Calculations on LiMgP [#129] with r2SCAN yield a density of 1.82 g/cm³, an energy above competing phases of 151 meV/atom and a cohesive energy of 2.98 eV/atom. With r2SCAN+U fit to orders, we obtain for MnF3 [C2/c] (transition: Curie) a Curie-Weiss temperature by the fit to orders of 216 K, a magnon bandwidth by the fit to orders of 58 meV and a spin-wave stiffness by the fit to orders of 52 meV Å². In the lab, it shows a Curie-Weiss temperature of 8 K (Curie-Weiss fit above about 50 K, magnetic susceptibility). With PBEsol, we obtain for Lu$_2$Ir$_2$Be [#71] a formation energy of -0.79 eV/atom. With r2SCAN, we obtain for MnCoGe [#216] a formation energy of -0.06 eV/atom. Calculations on Cs$_2$TcF$_7$ [#129] with r2SCAN yield a net magnetic moment of 0.00 μB/atom. Calculations on YZnInS$_4$ [#74] with HSE06 yield a calculated least direct gap of 1.62 eV. Calculations on Ta2WCN2 [P-6m2] with PET-MAD-S 1.6 (machine-learned potential) yield a lowest optical phonon at the zone centre (negative if imaginary) of 107.4 cm⁻¹. Calculations on LaIrCd$_2$ [#63] with PBEsol yield a calculated band gap of 0.00 eV. Calculations on CdSn$_5$Te$_6$ [#156] with r2SCAN+rVV10 yield a volume of 33.0 Å³/atom. Calculations on ScAlMoO$_6$ [#150] (temperature: 300, mass of: Sc, mass: 114.8) with Boltzmann equation in r2SCAN+U, with Sc's mass set to 114.8 yield a mean lattice thermal conductivity at 300 K by the Boltzmann equation in r2SCAN+U, with one element's mass changed of 3.54 W/(m K), a mean lattice thermal conductivity with one isotope of each element at 300 K by the Boltzmann equation in r2SCAN+U, with one element's mass changed of 3.57 W/(m K), a mean width of the phonons, as a share of their frequency, at 300 K by the Boltzmann equation in r2SCAN+U, with one element's mass changed of 2.9 %, a share of the lattice thermal conductivity that is tunnelling between modes at 300 K by the Boltzmann equation in r2SCAN+U, with one element's mass changed of 18 %, a share of the heat-carrying phonons' scattering that is by four-phonon collisions at 300 K by the Boltzmann equation in r2SCAN+U, with one element's mass changed of 6 % and a free path beyond which half of the heat is carried at 300 K by the Boltzmann equation in r2SCAN+U, with one element's mass changed of 53 nm. With r2SCAN+rVV10, we obtain for NbWO$_2$Cl$_4$ [#8] a net magnetic moment of 0.00 μB/atom. Calculations on LaCoMnO$_6$ [#149] with r2SCAN+U yield a density of 5.35 g/cm³ and an energy above competing phases of 86 meV/atom. With Stillinger-Weber (force field), we obtain for Zn$_5$S$_3$SeTe [#44] a bulk modulus of 87 GPa. With PBEsol, we obtain for PdCuBe2 [Fm-3m] a logarithmic mean energy of the phonons that couple of 18.7 meV, a London penetration depth without defects of 27 nm, a coherence length without defects of 1065 nm and a product of λ and the phonons' mean square energy of 407 meV². With PBEsol, we obtain for TaWNb$_2$ [#216] a lowest optical phonon at the zone centre (negative if imaginary) of 162.7 cm⁻¹, an electron-phonon coupling constant λ of 0.649 and an electrons' mean free path at 300 K of 5.808 nm. Calculations on ScIrSb [#62] with r2SCAN yield a density of 10.25 g/cm³, a cohesive energy of 5.45 eV/atom and a states at Fermi level of 0.42 per eV per atom. With PBEsol, we obtain for Pt [Fm-3m] a volume of 15.0 Å³/atom. When Pt (Fm-3m) is measured, the volume is 15.08 Å³/atom (diffraction). With LDA, we obtain for LaYO$_3$ [#156] (at 3 GPa) a mean electron effective mass of 0.98 m_e. Calculations on Pd9P [Cm] with r2SCAN yield a density of 10.64 g/cm³, an energy above competing phases of 45 meV/atom, a cohesive energy of 4.22 eV/atom and a states at Fermi level of 0.65 per eV per atom. With r2SCAN, we obtain for WHfSi [#107] a density of 12.96 g/cm³, a mean distance to the nearest neighbour of 2.692 Å, a lattice constant a of 3.332 Å, a lattice constant c of 9.011 Å and a mean distance from the Hf site to its 10 nearest neighbours of 2.878 Å. Calculations on Li$_2$CN$_2$ [#139] with PBEsol yield an elastic constant C13 of 43.71 GPa, an elastic constant C33 of 139.6 GPa, an elastic constant C44 of 6.45 GPa and a Poisson's ratio (Hill average) of 0.365. Calculations on WTiC [#160] with PBEsol yield a density of 10.87 g/cm³, a mean distance to the nearest neighbour of 2.092 Å, a lattice constant a of 2.998 Å, a lattice constant c of 14.35 Å and a mean distance from the Ti site to its 3 nearest neighbours of 2.088 Å. Calculations on Ruddlesden–Popper Li$_2$SrNb$_2$O$_7$ [#139] with r2SCAN yield a volume of 11.8 Å³/atom. When Li2SrNb2O7 (I4/mmm) is measured, the volume is 11.76 Å³/atom (diffraction). With r2SCAN+rVV10, we obtain for Ta2Se2S [R3m] a density of 9.59 g/cm³, an energy above competing phases of -77 meV/atom, a cohesive energy of 6.10 eV/atom and a states at Fermi level of 0.19 per eV per atom.